Calculated properties

r2SCAN+rVV10 predicts that CuRb2HCl6 (I4/mmm) has an electron effective mass for density of states calculations of 3.9 m0, an effective conduction band density of states (300 K) of 1.9e+20 cm^-3, a mh of 2.0 m0, a valence-band density-of-states effective mass of 7.4 m0, an effective valence band density of states (300 K) of 5e+20 cm^-3 and a VB1–VB2 splitting of 0.00 eV. r2SCAN+U+rVV10 gives Tl3Mn2Cl2F5 (I4/mmm) an electron effective mass for density of states calculations of 0.63 m0, an effective conduction band density of states (300 K) of 1.3e+19 cm^-3, an energy distance to the next-lowest conduction band with the same spin orientation of 1.36 eV, a mh of 0.84 m0, a valence-band density-of-states effective mass of 3.0 m0 and an effective valence band density of states (300 K) of 1.3e+20 cm^-3. r2SCAN+rVV10 predicts that Ba4Bi2S (C2/m) has an electron effective mass for density of states calculations of 0.40 m0, an effective conduction band density of states (300 K) of 6.3e+18 cm^-3, an energy offset of the second conduction band from the first of 0.66 eV, a mh of 0.43 m0, a valence-band density-of-states effective mass of 0.87 m0 and an effective valence band density of states (300 K) of 2e+19 cm^-3. r2SCAN+rVV10 predicts that NpHgS2 (P-3m1) has an electron effective mass for density of states calculations of 5.8 m0, an effective conduction band density of states (300 K) of 3.5e+20 cm^-3, an energy distance to the next-lowest conduction band with the same spin orientation of 0.00 eV, an opposite-spin CB edge relative to the overall CB minimum of 0.87 eV, a mh of 0.57 m0 and a valence-band density-of-states effective mass of 1.5 m0. r2SCAN+rVV10 gives NaTlCeCl6 (P-31c) an electron effective mass for density of states calculations of 41 m0, an effective conduction band density of states (300 K) of 6.6e+21 cm^-3, an energy offset of the second conduction band from the first of 0.00 eV, a mh of 1.1 m0, a valence-band density-of-states effective mass of 1.1 m0 and an effective valence band density of states (300 K) of 2.8e+19 cm^-3. r²SCAN gives SnTiO4 (I4_1md) an electron effective mass for density of states calculations of 1.2 m0, an effective conduction band density of states (300 K) of 3.2e+19 cm^-3, an energy offset of the second conduction band from the first of 0.48 eV, a mh of 1.8 m0, a valence-band density-of-states effective mass of 1.8 m0 and an effective valence band density of states (300 K) of 6e+19 cm^-3. r²SCAN gives SnO2 (Pnma) an electron effective mass for density of states calculations of 0.28 m0, an effective conduction band density of states (300 K) of 3.7e+18 cm^-3, an energy offset of the second conduction band from the first of 1.72 eV, a mh of 9.3 m0, a valence-band density-of-states effective mass of 15 m0 and an effective valence band density of states (300 K) of 1.5e+21 cm^-3. r2SCAN+U predicts that NiHg4F10 (C2/m) has an electron effective mass for density of states calculations of 0.44 m0, an effective conduction band density of states (300 K) of 7.2e+18 cm^-3, an energy distance to the next-lowest conduction band with the same spin orientation of 0.85 eV, a mh of 9.0 m0, a valence-band density-of-states effective mass of 8.0 m0 and an effective valence band density of states (300 K) of 5.7e+20 cm^-3. r²SCAN gives Sr3BN3 (P4/mmm) an electron effective mass for density of states calculations of 0.36 m0, an effective conduction band density of states (300 K) of 5.3e+18 cm^-3, an energy offset of the second conduction band from the first of 0.43 eV, a mh of 0.83 m0, a valence-band density-of-states effective mass of 2.6 m0 and an effective valence band density of states (300 K) of 1.1e+20 cm^-3. r2SCAN+rVV10 gives YCa2NaCl8 (P2/m) an electron effective mass for density of states calculations of 4.5 m0, an effective conduction band density of states (300 K) of 2.4e+20 cm^-3, an energy offset of the second conduction band from the first of 0.00 eV, a mh of 8.9 m0, a valence-band density-of-states effective mass of 8.5 m0 and an effective valence band density of states (300 K) of 6.2e+20 cm^-3. r²SCAN predicts that YOF (yttrium oxyfluoride) (P2_1/c) has an electron effective mass for density of states calculations of 0.55 m0, an effective conduction band density of states (300 K) of 1e+19 cm^-3, an energy offset of the second conduction band from the first of 0.43 eV, a mh of 2.0 m0, a valence-band density-of-states effective mass of 8.6 m0 and an effective valence band density of states (300 K) of 6.3e+20 cm^-3. r²SCAN predicts that AgLi5S3 (C2/c) has an electron effective mass for density of states calculations of 0.35 m0, an effective conduction band density of states (300 K) of 5.3e+18 cm^-3, an energy offset of the second conduction band from the first of 0.38 eV, a mh of 0.92 m0, a valence-band density-of-states effective mass of 1.7 m0 and an effective valence band density of states (300 K) of 5.5e+19 cm^-3. r2SCAN+rVV10 predicts that RhI3 (rhodium(III) iodide) (R-3) has an electron effective mass for density of states calculations of 6.2 m0, an effective conduction band density of states (300 K) of 3.8e+20 cm^-3, an energy offset of the second conduction band from the first of 0.00 eV, a mh of 2.3 m0, a valence-band density-of-states effective mass of 7.3 m0 and an effective valence band density of states (300 K) of 4.9e+20 cm^-3. r2SCAN+U predicts that WYSr2O6 (P2_1/c) has an electron effective mass for density of states calculations of 1.3 m0, an effective conduction band density of states (300 K) of 3.7e+19 cm^-3, an energy distance to the next-lowest conduction band with the same spin orientation of 0.00 eV, an opposite-spin CB edge relative to the overall CB minimum of 0.39 eV, a mh of 4.6 m0 and a valence-band density-of-states effective mass of 3.7 m0. r2SCAN+rVV10 predicts that Gd2CBr2 (P-3m1) has an electron effective mass for density of states calculations of 0.84 m0, an effective conduction band density of states (300 K) of 1.9e+19 cm^-3, an energy distance to the next-lowest conduction band with the same spin orientation of 3.54 eV, an opposite-spin CB edge relative to the overall CB minimum of 0.73 eV, a mh of 1.3 m0 and a valence-band density-of-states effective mass of 2.5 m0. r2SCAN+U gives Ca2VWO6 (C2/m) an electron effective mass for density of states calculations of 2.1 m0, an effective conduction band density of states (300 K) of 7.7e+19 cm^-3, an energy distance to the next-lowest conduction band with the same spin orientation of 0.07 eV, a mh of 3.8 m0, a valence-band density-of-states effective mass of 8.1 m0 and an effective valence band density of states (300 K) of 5.8e+20 cm^-3. r²SCAN gives ordered Hg0.75Cd0.25F2 (Pm-3m) an electron effective mass for density of states calculations of 0.35 m0, an effective conduction band density of states (300 K) of 5.1e+18 cm^-3, an energy offset of the second conduction band from the first of 3.85 eV, a mh of 9.3 m0, a valence-band density-of-states effective mass of 18 m0 and an effective valence band density of states (300 K) of 2e+21 cm^-3. r2SCAN+rVV10 predicts that PuAcRb2S4 (P2/m) has an electron effective mass for density of states calculations of 5.5 m0, an effective conduction band density of states (300 K) of 3.2e+20 cm^-3, an energy distance to the next-lowest conduction band with the same spin orientation of 0.15 eV, an opposite-spin CB edge relative to the overall CB minimum of 0.88 eV, a mh of 4.9 m0 and a valence-band density-of-states effective mass of 2.9 m0. r2SCAN+rVV10 predicts that C4H10Cl2CuN2O4 (C2/c) has an electron effective mass for density of states calculations of 24 m0, an effective conduction band density of states (300 K) of 2.9e+21 cm^-3, an energy distance to the next-lowest conduction band with the same spin orientation of 0.00 eV, a mh of 6.8 m0, a valence-band density-of-states effective mass of 5.1 m0 and an effective valence band density of states (300 K) of 2.9e+20 cm^-3. r2SCAN+U gives CoF3 (cobalt trifluoride) (C222) an electron effective mass for density of states calculations of 33 m0, an effective conduction band density of states (300 K) of 4.7e+21 cm^-3, an energy distance to the next-lowest conduction band with the same spin orientation of 0.00 eV, a mh of 12 m0, a valence-band density-of-states effective mass of 12 m0 and an effective valence band density of states (300 K) of 1e+21 cm^-3. r2SCAN+U gives CaLaTi2O6 (Pc) an electron effective mass for density of states calculations of 0.73 m0, an effective conduction band density of states (300 K) of 1.6e+19 cm^-3, an energy distance to the next-lowest conduction band with the same spin orientation of 0.12 eV, an opposite-spin CB edge relative to the overall CB minimum of 0.30 eV, a mh of 2.7 m0 and a valence-band density-of-states effective mass of 4.2 m0. r²SCAN predicts that ZrRh2Sr4O9 (P321) has an electron effective mass for density of states calculations of 15 m0, an effective conduction band density of states (300 K) of 1.5e+21 cm^-3, an energy offset of the second conduction band from the first of 0.00 eV, a mh of 23 m0, a valence-band density-of-states effective mass of 18 m0 and an effective valence band density of states (300 K) of 1.9e+21 cm^-3. r2SCAN+rVV10 predicts that C12H11FeNO5S (P-1) has an electron effective mass for density of states calculations of 8.0 m0, an effective conduction band density of states (300 K) of 5.6e+20 cm^-3, an energy offset of the second conduction band from the first of 0.06 eV, a mh of 25 m0, a valence-band density-of-states effective mass of 12 m0 and an effective valence band density of states (300 K) of 1e+21 cm^-3. r²SCAN gives RbHfF5 (Cmce) an electron effective mass for density of states calculations of 4.8 m0, an effective conduction band density of states (300 K) of 2.6e+20 cm^-3, an energy offset of the second conduction band from the first of 0.40 eV, a mh of 26 m0, a valence-band density-of-states effective mass of 25 m0 and an effective valence band density of states (300 K) of 3.1e+21 cm^-3. r2SCAN+U gives PuInNiO6 (P-31c) an electron effective mass for density of states calculations of 4.3 m0, an effective conduction band density of states (300 K) of 2.3e+20 cm^-3, an energy distance to the next-lowest conduction band with the same spin orientation of 0.07 eV, a mh of 13 m0, a valence-band density-of-states effective mass of 21 m0 and an effective valence band density of states (300 K) of 2.4e+21 cm^-3. r²SCAN gives GeS (germanium monosulfide) (Fddd) an electron effective mass for density of states calculations of 2.4 m0, an effective conduction band density of states (300 K) of 9.3e+19 cm^-3, an energy offset of the second conduction band from the first of 0.00 eV, a mh of 0.34 m0, a valence-band density-of-states effective mass of 0.91 m0 and an effective valence band density of states (300 K) of 2.2e+19 cm^-3. Measurements on GeS (orthorhombic layered, Pnma) find a hole mass of 1.59 m_e (along b, 77 K, ARPES). r2SCAN+U predicts that Cu2GaCrO4 (P-3m1) has an electron effective mass for density of states calculations of 0.62 m0, an effective conduction band density of states (300 K) of 1.2e+19 cm^-3, an energy distance to the next-lowest conduction band with the same spin orientation of 0.67 eV, a mh of 3.7 m0, a valence-band density-of-states effective mass of 11 m0 and an effective valence band density of states (300 K) of 8.7e+20 cm^-3. r²SCAN predicts that AcSc(PO4)2 (P-3m1) has an electron effective mass for density of states calculations of 1.2 m0, an effective conduction band density of states (300 K) of 3.3e+19 cm^-3, an energy offset of the second conduction band from the first of 0.50 eV, a mh of 2.1 m0, a valence-band density-of-states effective mass of 3.5 m0 and an effective valence band density of states (300 K) of 1.6e+20 cm^-3. r2SCAN+rVV10 gives Cs2NpO2Se2 (C2/m) an electron effective mass for density of states calculations of 6.4 m0, an effective conduction band density of states (300 K) of 4e+20 cm^-3, an energy distance to the next-lowest conduction band with the same spin orientation of 0.10 eV, a mh of 3.7 m0, a valence-band density-of-states effective mass of 6.5 m0 and an effective valence band density of states (300 K) of 4.1e+20 cm^-3. r2SCAN+rVV10 predicts that C14H38N8NiO12 (P-1) has an electron effective mass for density of states calculations of 8.2 m0, an effective conduction band density of states (300 K) of 5.9e+20 cm^-3, an energy distance to the next-lowest conduction band with the same spin orientation of 0.07 eV, an opposite-spin CB edge relative to the overall CB minimum of 0.01 eV, a mh of 19 m0 and a valence-band density-of-states effective mass of 7.5 m0. r²SCAN gives CdCa2O2Cl2 (C2/m) an electron effective mass for density of states calculations of 0.48 m0, an effective conduction band density of states (300 K) of 8.5e+18 cm^-3, an energy offset of the second conduction band from the first of 2.68 eV, a mh of 3.1 m0, a valence-band density-of-states effective mass of 7.4 m0 and an effective valence band density of states (300 K) of 5e+20 cm^-3. r²SCAN predicts that K3LiAs2O7 (C2221) has an electron effective mass for density of states calculations of 0.54 m0, an effective conduction band density of states (300 K) of 1e+19 cm^-3, an energy offset of the second conduction band from the first of 0.61 eV, a mh of 20 m0, a valence-band density-of-states effective mass of 16 m0 and an effective valence band density of states (300 K) of 1.6e+21 cm^-3.